Experimentally, V2O5 (Pmmn) has a formation enthalpy of -1550 kJ/mol (298 K, Kubaschewski thermochemical tables). V2O5 (vanadium oxide) (#9) was studied in r2SCAN+rVV10, where its E_form equals -2.48 eV/atom. Within r2SCAN meta-GGA, LiTiNbN3 (lithium titanium niobium nitride) (#44) is found to have a logarithmic average phonon frequency ω_log in r2SCAN of 29.3 meV, a λL (clean limit, r2SCAN) of 63 nm, a clean-limit coherence length (r2SCAN) of 27 nm, a spread of SC gap Δ(k) over the FS, r2SCAN of 84 %, an electron–phonon coupling constant times mean square phonon energy in r2SCAN of 1300 meV² and a depairing critical current density in the clean limit of 96 MA/cm². TaIrNiAl (P4mm) was studied in SevenNet-0 (machine-learned potential) (remark: doubtful: it relaxed to a cell whose proportions differ from the given one's by over 8%), where its E_form equals -0.64 eV/atom. Within r2SCAN meta-GGA, TcRhSi2 (technetium rhodium silicide) (#4) is found to have a V/N of 13.3 A^3/atom.